Values from experiment

compound & method & cell volume [Å³] \\
\hline
C12H22CdCl2N4S2 (P-1, Z = 1, 293 K, diffraction) & experiment & 465.5 \\
CaV3O7 (Pnma, 44 atoms per cell, 112 K, diffraction) & experiment & 570.9 \\
Cd2Re2O7 (Ca2Nb2O7 type, Fd-3m, 88 atoms per cell, 298 K) & experiment & 1069 \\
Te4Pt3 (R-3m, hexagonal axes, Z = 3, diffraction) & experiment & 487.4 \\
KH2PO4 (H2_2 (KH2PO4 type), I-42d, 32 atoms per cell, phase stable above -151 C) & experiment & 383.1 \\
Ge (Fd-3m, 8 atoms per cell, diffraction) & experiment & 181.1 \\
Pt (cubic, Fm-3m, 4 atoms per cell) & experiment & 60.4 \\
Ba3P4 (Fdd2, Z = 8, diffraction) & experiment & 1666 \\